First-principles data

triclinic TiV$_{5}$ (P$\bar{1}$) by r2SCAN -> density 5.99 g/cm³, energy above competing phases 38 meV/atom, cohesive energy 4.64 eV/atom, states at Fermi level 1.01 per eV per atom
rhombohedral CuAu$_{6}$In$_{3}$ (R$\bar{3}$) by r2SCAN -> plasma frequency 5.57 eV, rms Fermi velocity 8.48 ×10⁵ m/s, resistivity times mean free path 14.1 ×10⁻¹⁶ Ω m², lowest plasma frequency 5.43 eV, highest plasma frequency 5.85 eV, resistivity times mean free path along best axis 12.8 ×10⁻¹⁶ Ω m²
CuAu-ordered copper indium disulfide, biaxially strained by +0.5% in the (001) plane by r²SCAN+D3(BJ) -> calculated smallest direct gap 0.357 eV; vs measured: unstrained CuInS2 (chalcopyrite, I-42d): band gap 1.5 eV
monoclinic MnFeXeF$_{8}$ (P2/m) by r²SCAN+rVV10 -> density 3.45 g/cm³, energy above competing phases 64 meV/atom, cohesive energy 3.59 eV/atom, states at Fermi level 0.00 per eV per atom
trigonal GeSn$_{2}$S$_{2}$Se$_{4}$ (P3m1), using the NbSn$_{2}$S$_{2}$Se$_{4}$ cell parameters by r²SCAN+rVV10 -> mean distance to the nearest neighbour 2.608 Å, mean distance from the Ge site to its 6 nearest neighbours 2.579 Å
trigonal Pb$_{2}$CdI$_{6}$ (P$\bar{3}$1m) by DSH -> calculated smallest direct gap 3.857 eV
tetragonal Sc$_{5}$InN$_{6}$ (P4/mmm) by PET-MAD-S 1.6 (machine-learned potential) -> volume 11.5 Å³/atom
rhombohedral RaTiF$_{6}$ (R$\bar{3}$m) by r2SCAN -> mean electron mass 15.00 m_e
monoclinic Rb$_{2}$NaYCl$_{6}$ (P2$_{1}$/c) by r²SCAN + SOC -> valence spin splitting 0.00 meV, valence spin splitting coefficient α 0.00 eV Å, conduction spin splitting 0.00 meV, conduction spin splitting coefficient α 0.00 eV Å
tetragonal YAlV$_{2}$O$_{8}$ (I$\bar{4}$) by r²SCAN+D3(BJ)-ATM -> volume 10.5 Å³/atom
rhombohedral Sr$_{6}$Cr$_{9}$O$_{2}$S$_{22}$ (R$\bar{3}$) by r2SCAN -> highest phonon frequency 761 cm-1, mean phonon frequency 216 cm-1, Debye temperature of the mean phonon frequency 415 K, widest phonon gap 271 cm-1, zero point energy 40.2 meV/atom, isochoric specific heat at 298 K 0.504 J/(g K)
monoclinic NaAgBe$_{2}$Cl$_{6}$ (C2/c) by HSE06 -> calculated least direct gap 5.22 eV, calculated band gap with spin-orbit coupling 5.19 eV
orthorhombic SrRh$_{3}$Ge$_{2}$ (Imma) by r2SCAN -> quadrupole coupling size (Ge) 40.2 MHz, highest NQR line (Ge) 6.48 MHz
hexagonal KBiZn$_{4}$O$_{7}$ (P6$_{3}$mc) by r2SCAN -> field gradient Vzz (K) 0.013 ×10²¹ V/m², field gradient's asymmetry (K) 0.00, quadrupole coupling size (K) 0.019 MHz, highest NQR line (K) 0.010 MHz, field gradient Vzz (Bi) 1.10 ×10²¹ V/m², field gradient's asymmetry (Bi) 0.00
VRu2Zn (Fm-3m) by HSEsol -> calculated band gap 0.00 eV
orthorhombic TaNbTiN$_{3}$ (Amm2), using the TaNbVN$_{3}$ cell parameters by PBEsol -> electron-phonon coupling constant λ 0.258, electrons' mean free path at 300 K 6.812 nm; vs measured: unstrained TaNbTiN3 (alloy, Fm-3m): electron–phonon coupling constant 0.61 (by McMillan's formula, McMillan formula from Tc and calorimetric Debye temperature)